Simulation summary

Task: estimate the r²SCAN+U result for orthorhombic IrRh2FeO8 (Cmmm, #65).
Answer: ρ × λ (worst axis) 64.9 ×10⁻¹⁶ Ω m²

Q: What does r²SCAN+rVV10 give for monoclinic Eu2GeSe4 (P2_1, #4)?
A: The E_f is -1.5 eV/atom.

Q: What does r2SCAN give for orthorhombic Pd2SrAsP3 (Imm2, #44)?
A: The density of states N(E) averaged over approximately EF ± 0.4 eV is 0.228 states/eV per atom, the G_Hill is 31.62 GPa, the Hill-averaged Young's modulus is 85.16 GPa, the isotropic Poisson ratio (VRH) is 0.347, the longitudinal sound velocity vl (polycrystalline) is 4.959 km/s and the transverse acoustic velocity vT in polycrystalline form is 2.403 km/s.

Q: What does r²SCAN + spin-orbit coupling give for holes in tetragonal sodium tetrathiostannate (Na4SnS4) (P-42_1c, #114)?
A: The Seebeck coefficient α for a doping density of 1e+18/cm³ at 300 K is 606 uV/K, the Seebeck coefficient α for a doping density of 1e+19/cm³ at 300 K is 408 uV/K, the Seebeck coefficient α for a doping density of 1e+20/cm³ at 300 K is 218 uV/K and the Seebeck coefficient α for a doping density of 1e+21/cm³ at 300 K is 76 uV/K.

Q: What does r2SCAN give for the (0001) surface of Ti9O2N4 (P-3c1) (ending in half a plane of O over 3 Ti)?
A: The work function is 4.6 eV.

Q: What does r2SCAN give for tetragonal Al4Ni15V (P4/mmm, #123)?
A: The distance between nearest nickel atoms is 2.46 Å, the nearest-neighbour V–Ni distance is 2.46 Å and the nearest-neighbour Ni–Al distance is 2.48 Å.

Task: estimate the HSE06 result for rhombohedral WSm6O12 (R-3, #148) (remark: 4f levels left out).
Answer: theoretical VBM–CBM gap 4.4 eV

Task: estimate the r2SCAN result for Cs2RbHoF6 (P21/c) (remark: 4f levels left out).
Answer: E_above_hull 0.0 meV/atom and density 4.73 g/cm³

Q: What does r2SCAN give for rhombohedral Th2Fe7 (R-3m)?
A: The maximum local magnetic moment is 2.72 Bohr magnetons, the magnetisation μ0M is 1.26 T, the magnitude of the spin polarisation P at the Fermi energy is 43 % and the energy gain of the FM state over the most stable alternative spin configuration is 71 meV per magnetic atom.
As measured, Th2Fe7 (Ce2Ni7 type, P63/mmc) has a saturation moment per atom of 1.07 μB (0 K).

Q: What does r2SCAN give for Zr2ZnAl3 (R-3m)?
A: The ε2 at 3 eV excluding the intraband (Drude) term is 17 and the ε2 at 5 eV excluding the intraband (Drude) term is 12.

Q: What does r2SCAN give for monoclinic In5TlS7 (P2_1/m, #11)?
A: The me* is 0.44 m_0.

Task: estimate the r2SCAN result for Ti4NbNi4P4 (I4/m).
Answer: Nb NQCC (absolute value) 12.6 MHz, maximum niobium nuclear quadrupole resonance (NQR) frequency 2.09 MHz, principal EFG component Vzz at the Ni site 2.69 ×10²¹ V/m², η of the EFG at Ni 0.17, Ni NQCC (absolute value) 10.5 MHz and maximum nickel nuclear quadrupole resonance (NQR) frequency 5.29 MHz

Q: What does r²SCAN+rVV10 with HSE06 band edges give for iron incorporated on the germanium sublattice (FeGe) in monoclinic BaGeSiS4 (P2_1/m, #11)?
A: The transition level ε(+1/0) measured from the VBM is 0.94 eV, the transition level ε(+1/0) measured down from the CBM is 2.46 eV, the transition level ε(0/-1) measured from the VBM is 2.66 eV and the transition level ε(0/-1) measured down from the CBM is 0.74 eV.

Task: estimate the r2SCAN result for cubic InAuAgLa (F-43m, #216).
Answer: C11 104 GPa, C12 66.3 GPa and C44 17.4 GPa

Task: estimate the r2SCAN result for amorphous Ni51Ta24Zr14P11 (remark: a learned potential made the glass).
Answer: density 10.531 g/cm³ and formation energy E_f -0.387 eV/atom

Task: estimate the PBEsol result for ζ′-SnAu5.
Answer: volume 18 Å^3/atom
In experiments on it, the volume is 17.88 Å³/atom (diffraction).

Task: estimate the BEEF-vdW result for tetragonal Ag4ZrSc5 (P4/mmm, #123).
Answer: density of states N(E) averaged over approximately EF ± 0.4 eV 1.165 states/eV per atom

Task: estimate the optPBE-vdW result for tetragonal ordered PtTa0.75Nb0.25 (I4/mmm, #139).
Answer: volume 17 Å^3/atom

Q: What does r2SCAN give for tetragonal Pd6CoFe (P4/mmm, #123)?
A: The C11 is 230 GPa, the C12 is 164 GPa, the C13 is 152 GPa, the C33 is 238 GPa, the C44 is 85.7 GPa and the C66 is 97.4 GPa.

Q: What does r2SCAN give for tetragonal CdCuAgSiS4 (I-4, #82)?
A: The thermal expansion contribution to the band gap temperature coefficient at 300 K is -0.09 meV/K, the lattice expansion contribution to the zero-point renormalization of the band gap is -23 meV and the thermal expansion (TE) correction to the static-lattice bandgap at 300 K is -39 meV.

Q: What does r²SCAN+rVV10 give for SiO2 (I-42d)?
A: The volume is 14 Å^3/atom.
In the lab, SiO2 (P3121) shows a volume of 12.62 Å³/atom (diffraction).

Task: estimate the r2SCAN result for tetragonal Ni2Sc2GeTe (I-42d, #122).
Answer: E_f -0.9 eV/atom

Task: estimate the r²SCAN+rVV10 result for glassy germanium-arsenic-selenium (20 at.% Ge, 50 at.% As and 30 at.% Se) (remark: a learned potential made the glass; its conductivities tend to be high).
Answer: minimum thermal conductivity κ_min at 300 K from the Cahill model 0.35 W/m-K, Cahill–Pohl κ_min in the high-temperature limit 0.36 W/m-K, longitudinal speed of sound 2.72 km/s and transverse speed of sound 1.53 km/s

Task: estimate the r2SCAN result for tetragonal RuAg3O4 (P4_122, #91).
Answer: m*_DOS (electrons) 1.5 m_0, effective density of states in the conduction band at 300 K 4.7e+19 per cm³, energy offset of the next same-spin conduction band 0.04 eV, hole eff. mass 7.3 m_0, mdh* 11 m_0 and valence-band effective DOS at 300 K 8.7e+20 per cm³